First-principles data

- CaGa₂Al₄ [Cmmm]: r²SCAN E_above_hull 61 meV/atom, crystal binding energy relative to isolated atoms 3.39 eV per atom, total DOS at the Fermi energy 0.39 per eV per atom, bare electronic specific heat coefficient γ 6.37 mJ/(mol K²), crystallographic density D_x 3.64 g/cm^3
- CrMnRuSn [F-43m]: r²SCAN E_above_hull 0.0 meV/atom, crystal binding energy relative to isolated atoms 4.22 eV per atom, total DOS at the Fermi energy 0.39 per eV per atom, bare electronic specific heat coefficient γ 3.72 mJ/(mol K²), crystallographic density D_x 8.80 g/cm^3, formation enthalpy with spin-orbit coupling -0.153 eV per atom
- Zr₃Sn₄Sb₂ [C2]: r²SCAN E_above_hull 20 meV/atom, crystal binding energy relative to isolated atoms 4.40 eV per atom, total DOS at the Fermi energy 0.33 per eV per atom, bare electronic specific heat coefficient γ 6.93 mJ/(mol K²), crystallographic density D_x 8.04 g/cm^3, formation enthalpy with spin-orbit coupling -0.489 eV per atom
- MnNi₁₂Ge₃ [P4/mmm]: r²SCAN E_above_hull 12 meV/atom, crystal binding energy relative to isolated atoms 4.64 eV per atom, total DOS at the Fermi energy 0.61 per eV per atom, bare electronic specific heat coefficient γ 23.0 mJ/(mol K²), crystallographic density D_x 9.15 g/cm^3
- TiCoPt₂ [P4/mmm]: r²SCAN E_above_hull 0.0 meV/atom, crystal binding energy relative to isolated atoms 5.95 eV per atom, total DOS at the Fermi energy 0.25 per eV per atom, bare electronic specific heat coefficient γ 2.32 mJ/(mol K²), crystallographic density D_x 14.71 g/cm^3, formation enthalpy with spin-orbit coupling -0.752 eV per atom
- Ta₂Te₃Se [P-6m2]: r2SCAN+rVV10 E_above_hull 38 meV/atom, crystal binding energy relative to isolated atoms 5.00 eV per atom, total DOS at the Fermi energy 0.43 per eV per atom, bare electronic specific heat coefficient γ 6.12 mJ/(mol K²), crystallographic density D_x 8.69 g/cm^3, formation enthalpy with spin-orbit coupling -0.516 eV per atom
- LaNi₂RuGa₄ [R-3m]: r²SCAN E_above_hull 67 meV/atom, crystal binding energy relative to isolated atoms 4.35 eV per atom, total DOS at the Fermi energy 0.48 per eV per atom, bare electronic specific heat coefficient γ 9.12 mJ/(mol K²), crystallographic density D_x 7.97 g/cm^3
- Co₂Be [I4/mmm]: r²SCAN E_above_hull 12 meV/atom, crystal binding energy relative to isolated atoms 4.52 eV per atom, total DOS at the Fermi energy 0.49 per eV per atom, bare electronic specific heat coefficient γ 3.51 mJ/(mol K²), crystallographic density D_x 7.48 g/cm^3
- HfPt₉Sn₂ [P4/mmm]: r²SCAN E_above_hull 0.0 meV/atom, crystal binding energy relative to isolated atoms 5.99 eV per atom, total DOS at the Fermi energy 0.27 per eV per atom, bare electronic specific heat coefficient γ 7.6 mJ/(mol K²), crystallographic density D_x 18.5 g/cm^3, formation enthalpy with spin-orbit coupling -0.616 eV per atom
- Y₃MgIr₂PtZn₂ [Amm2]: r²SCAN E_above_hull 8 meV/atom, crystal binding energy relative to isolated atoms 4.94 eV per atom, total DOS at the Fermi energy 0.59 per eV per atom, bare electronic specific heat coefficient γ 12.51 mJ/(mol K²), crystallographic density D_x 9.44 g/cm^3, formation enthalpy with spin-orbit coupling -0.808 eV per atom
- Sc₃CuGa₂ [P4/mmm]: r²SCAN E_above_hull 46 meV/atom, crystal binding energy relative to isolated atoms 4.14 eV per atom, total DOS at the Fermi energy 0.52 per eV per atom, bare electronic specific heat coefficient γ 7.38 mJ/(mol K²), crystallographic density D_x 5.16 g/cm^3
- Sc₂RhPtAl₄ [Amm2]: r²SCAN E_above_hull 38 meV/atom, crystal binding energy relative to isolated atoms 5.15 eV per atom, total DOS at the Fermi energy 0.54 per eV per atom, bare electronic specific heat coefficient γ 10.08 mJ/(mol K²), crystallographic density D_x 5.99 g/cm^3, formation enthalpy with spin-orbit coupling -0.951 eV per atom
- La2Mg6Zn3 [P-62m]: r²SCAN E_above_hull 91 meV/atom, crystal binding energy relative to isolated atoms 2.18 eV per atom, total DOS at the Fermi energy 0.56 per eV per atom, bare electronic specific heat coefficient γ 14.6 mJ/(mol K²), crystallographic density D_x 3.85 g/cm^3
- Ag6(BO4)(SO4) [I41/amd]: r²SCAN E_above_hull 0.0 meV/atom, crystal binding energy relative to isolated atoms 3.99 eV per atom, total DOS at the Fermi energy 0.28 per eV per atom, bare electronic specific heat coefficient γ 10.4 mJ/(mol K²), crystallographic density D_x 6.74 g/cm^3
- Cu₈Ga₂Al [C2/m]: r²SCAN E_above_hull 22 meV/atom, crystal binding energy relative to isolated atoms 3.80 eV per atom, total DOS at the Fermi energy 0.28 per eV per atom, bare electronic specific heat coefficient γ 7.2 mJ/(mol K²), crystallographic density D_x 8.33 g/cm^3
- Y₃NiAl₃Ge₂ [P-62m]: r²SCAN E_above_hull 0.0 meV/atom, crystal binding energy relative to isolated atoms 4.76 eV per atom, total DOS at the Fermi energy 0.46 per eV per atom, bare electronic specific heat coefficient γ 9.81 mJ/(mol K²), crystallographic density D_x 5.28 g/cm^3
- Hg₃Se₂S [Cc]: r2SCAN+rVV10 E_above_hull 32 meV/atom, crystal binding energy relative to isolated atoms 2.00 eV per atom, total DOS at the Fermi energy 0.006 per eV per atom, bare electronic specific heat coefficient γ 0.090 mJ/(mol K²), crystallographic density D_x 7.88 g/cm^3, formation enthalpy with spin-orbit coupling -0.230 eV per atom
- β-Ti₆Sn₅: r²SCAN E_above_hull 0.0 meV/atom, crystal binding energy relative to isolated atoms 4.43 eV per atom, total DOS at the Fermi energy 0.65 per eV per atom, bare electronic specific heat coefficient γ 16.8 mJ/(mol K²), crystallographic density D_x 6.90 g/cm^3, formation enthalpy with spin-orbit coupling -0.398 eV per atom [experiment: Sommerfeld coefficient 40 mJ/(mol K²) (at a low temperature, from the heat capacity)]
- FeRh₅Ga₂ [I4/mmm]: r²SCAN E_above_hull 77 meV/atom, crystal binding energy relative to isolated atoms 5.07 eV per atom, total DOS at the Fermi energy 0.65 per eV per atom, bare electronic specific heat coefficient γ 12.16 mJ/(mol K²), crystallographic density D_x 10.84 g/cm^3
- ZrFe₄Cu [F-43m]: r²SCAN E_above_hull 128 meV/atom, crystal binding energy relative to isolated atoms 4.70 eV per atom, total DOS at the Fermi energy 0.40 per eV per atom, bare electronic specific heat coefficient γ 5.70 mJ/(mol K²), crystallographic density D_x 7.70 g/cm^3
- La₂Rh₄ZnAs₃ [P-4m2]: r²SCAN E_above_hull 27 meV/atom, crystal binding energy relative to isolated atoms 4.97 eV per atom, total DOS at the Fermi energy 0.53 per eV per atom, bare electronic specific heat coefficient γ 12.4 mJ/(mol K²), crystallographic density D_x 8.85 g/cm^3
- La₂TaMoN₅ [P2₁]: r²SCAN E_above_hull 100 meV/atom, crystal binding energy relative to isolated atoms 6.33 eV per atom, total DOS at the Fermi energy 0.11 per eV per atom, bare electronic specific heat coefficient γ 2.43 mJ/(mol K²), crystallographic density D_x 8.08 g/cm^3, formation enthalpy with spin-orbit coupling -1.286 eV per atom
- Sc₆Co₇Al₁₆ [Fm-3m]: r²SCAN E_above_hull 0.0 meV/atom, crystal binding energy relative to isolated atoms 4.50 eV per atom, total DOS at the Fermi energy 0.37 per eV per atom, bare electronic specific heat coefficient γ 25.5 mJ/(mol K²), crystallographic density D_x 4.30 g/cm^3
- Ca₈Pd₅Pt [I-4]: r²SCAN E_above_hull 59 meV/atom, crystal binding energy relative to isolated atoms 3.69 eV per atom, total DOS at the Fermi energy 0.31 per eV per atom, bare electronic specific heat coefficient γ 10.4 mJ/(mol K²), crystallographic density D_x 5.09 g/cm^3, formation enthalpy with spin-orbit coupling -0.613 eV per atom